r2SCAN+rVV10 run on C6H10Ba2O12S2 [P21/m] finished: band gap pressure coefficient = 1.7 meV/GPa, calculated volume deformation potential of the band gap a_V = -0.05 eV, calculated hydrostatic deformation potential of the lowest direct gap (dE/d ln V) = -0.05 eV, modulus of hydrostatic compression = 31.8 GPa
r2SCAN + SOC run on CdCuH6Ir [C2] finished: r2SCAN band gap with spin-orbit coupling = 0.97 eV
r2SCAN meta-GGA run on Mg2Sc3Zr [P4/mmm] finished: per-atom electron population of the occupied Sc(3d) states = 1.9, Sc 3d-band center vs. E_F (occupied states) = -0.99 eV, per-atom electron population of the occupied Zr(4d) states = 3.3, Zr 4d-band center vs. E_F (occupied states) = -1.11 eV
r2SCAN meta-GGA run on Ir4Ni5Si4 [I4/m] finished: average Bader volume of Ni = 10.5 Å3, average Bader volume of Ir = 17.5 Å3, average Bader volume of Si = 8.3 Å3
r2SCAN meta-GGA run on MgCdZn2O4 [R3m] finished: orientationally averaged effective hole mass (harmonic average) = 0.653 m0
r2SCAN + SOC run on CuFeY2 [Amm2] finished: Cu orbital magnetic moment (spin quantization axis along c) = 0.006 Bohr magnetons, μ_orb of Cu (spins ∥ b) = 0.009 Bohr magnetons
r2SCAN+rVV10 run on Bi3Ca [P-1] finished: per-atom electron population of the occupied Bi(6s) states = 1.9, Bi 6s-band center vs. E_F (occupied states) = -10.81 eV, per-atom electron population of the occupied Bi(6p) states = 3.5, Bi 6p-band center vs. E_F (occupied states) = -2.50 eV
r2SCAN+rVV10 run on As2Ca5Sb2 [Cmce] finished: calculated electronic band gap = 0.44 eV
r2SCAN meta-GGA run on CO2Zr6 [P-31m] finished: per-atom electron population of the occupied Zr(4d) states = 2.9, Zr 4d-band center vs. E_F (occupied states) = -1.78 eV, per-atom electron population of the occupied C(2p) states = 3.3, C 2p-band center vs. E_F (occupied states) = -3.17 eV, per-atom electron population of the occupied O(2p) states = 4.9, O 2p-band center vs. E_F (occupied states) = -6.66 eV
r2SCAN meta-GGA run on BeEuF6Rb [P21/m] finished: net spin moment = 0.00 Bohr magnetons per atom
DFT (PBEsol) run on MgPtRuTa [F-43m] (remark: without LO-TO splitting) finished: highest optical phonon frequency at Γ = 315 1/cm
r2SCAN meta-GGA run on MgO4S [Pnma] finished: calculated lowest direct bandgap = 6.83 eV
r2SCAN meta-GGA run on Nb2O8TiZn [P2], neutral vacant O site (Vac_O) (site 3 of 4), 24-atom host supercell, chemical potentials taken from the elemental phases finished: formation enthalpy = 5.87 eV
HSEsol run on half-Heusler MnPtSn [F-43m] finished: spin contribution to the Mn magnetic moment = 4.33 Bohr magnetons; vs experimental value: ordered moment = 3.52 μB (cubic half-Heusler, for Mn, 2 K, powder neutron diffraction)
r2SCAN+rVV10 run on CoCrSe4 [P2/m] finished: density of electronic states at ε_F = 0.56 per eV per atom
MACE-MPA-0+D3(BJ) (machine-learned potential) run on GeSc2Se6Si [R3] (remark: without LO-TO splitting) finished: highest optical phonon frequency at Γ = 449 1/cm
r2SCAN meta-GGA run on B2BaF2O6Zn3 [P-3], neutral vacant Ba site (Vac_Ba), Ba-rich conditions finished: formation energy without structural relaxation = 12.62 eV, Δμ_tot = 2 Bohr magnetons
HSE06 hybrid DFT run on C8H12BiCu2I5N4 [P-1] finished: calculated lowest direct bandgap = 3.19 eV, calculated SOC-corrected band gap = 2.14 eV, calculated smallest direct gap including spin–orbit coupling (SOC) = 2.17 eV
r2SCAN meta-GGA run on TaReSi [Ima2] finished: modulus of rigidity = 124 GPa, Young modulus = 324 GPa
HSE06 hybrid DFT run on Cl8KPb2Sc [P2/m] finished: calculated lowest direct bandgap = 4.33 eV, calculated SOC-corrected band gap = 3.76 eV, calculated smallest direct gap including spin–orbit coupling (SOC) = 3.76 eV
r2SCAN meta-GGA run on NbO4V [C2/c] finished: net spin moment = 0.33 Bohr magnetons per atom
r2SCAN meta-GGA run on AmCe3O8 [R-3m] finished: saturation magnetization = 0.37 T, spin polarization of the density of states at the Fermi level = 100 %
r2SCAN meta-GGA run on Nb3Te4 [P63/m] finished: percentage of the positive CTE contribution offset by negative-Grüneisen modes at 300 K (r2SCAN) = 0.00 %, fully quasi-harmonic mean linear thermal expansivity at T = 300 K computed with r2SCAN = 10.8 ×10⁻⁶ K⁻¹, mean linear CTE mismatch with 21 × 10⁻⁶/K at 300 K (r2SCAN) = 10.8 ×10⁻⁶ K⁻¹
r2SCAN+rVV10 run on Br6LaPu [R-3] finished: formation energy per atom = -2.03 eV atom⁻¹
DFT (PBEsol) run on CeCuOTe [P4/nmm] finished: a = 4.033 angstrom, unit cell dimension c = 9.213 angstrom, crystallographic density D_x = 7.697 g/cm³, mean nearest-neighbour (NN) spacing = 2.479 angstrom; vs experimental value: a = 4.15 Å (single crystal, 153 K, single-crystal X-ray diffraction)
HSE06 hybrid DFT run on GaH8LiN4 [P21/c] finished: calculated single-layer band gap = 4.53 eV
r2SCAN meta-GGA run on NbSi2Ti2 [P4/mbm] finished: unscreened free-carrier plasma energy ħω_p = 3.50 eV, lowest unscreened intraband plasma energy over electric-field directions = 3.29 eV, lowest plasmon energy = 19.16 eV, percentage of solar radiation absorbed by an opaque slab = 45 %, daylight transmission at 10 nm thickness = 24 %, hyperbolic bandwidth = 0.00 eV
r2SCAN+rVV10 run on B-Nb2O5 [C2/c], (111) surface finished: surface electron affinity (semilocal DFT) = 4.54 eV, VBM depth below vacuum (semi-local functional) = 7.54 eV; vs experimental value: Nb2O5 (phase not stated): surface electron affinity = 4.33 eV, surface ionisation energy = 7.79 eV
r2SCAN meta-GGA run on CuCdAlS3 [Cm] (remark: signs depend on the cell's orientation) finished: electro-optical coefficient r53 = 0.67 pm/V, electro-optical coefficient r51 = -0.32 pm/V, electro-optical coefficient r62 = 0.27 pm/V, electro-optical coefficient r21 = 0.22 pm/V
r2SCAN+rVV10 run on C16H12Cl2N4Zn [P-1] finished: per-atom electron population of the occupied H(1s) states = 0.7, centroid of the occupied H 1s PDOS (E_VBM = 0) = -5.60 eV, per-atom electron population of the occupied Cl(3p) states = 5.7, centroid of the occupied Cl 3p PDOS (E_VBM = 0) = -1.14 eV
HSEsol run on wurtzite ZnO [P63mc] finished: calculated electronic band gap = 2.47 eV; vs experimental value: band gap = 3.4 eV (298 K)
DFT-LDA run on HgSeTe4Zn4 [I4mm] finished: density of states within about 0.2 eV of the Fermi energy = 0.264 states/eV per atom